DFT results

formula; space group; system; theory; remark; result; observed
bixbyite In2O3; Ia-3; Sn on In's site next to a vacancy of In; PBE0; the host may rearrange around Sn_In–v_In(+1); E(+/2-) - E_VBM 2.21 eV; -
Mo2Cu3O9; P-1; -; HSE06; -; "maximum absolute site-projected moment within Cu spheres 0.74 μ_B; maximum absolute site-projected moment within O spheres 0.16 μ_B"; Mo2Cu3O9 (monoclinic P2_1/m, P21/m): ordered moment 0.69 μB (for Cu, 1.6 K, neutron powder diffraction)
clinopyroxene InNaGe2O6; -; 600 K; r2SCAN; -; "median heat-carrier MFP 9.5 nm; median group velocity of heat-carrying phonons 2.8 km s⁻¹; median τ_ph (heat carriers) 3.1 ps"; -
CuAg2Zn6; Cmmm; -; r2SCAN; -; "imaginary part of the interband dielectric function at 0.5 eV 106; imaginary part of the interband dielectric function at 0.75 eV 61; imaginary part of the interband dielectric function at 1 eV 29; imaginary part of the interband dielectric function at 1.25 eV 20; imaginary part of the interband dielectric function at 1.5 eV 19; imaginary part of the interband dielectric function at 2 eV 14"; -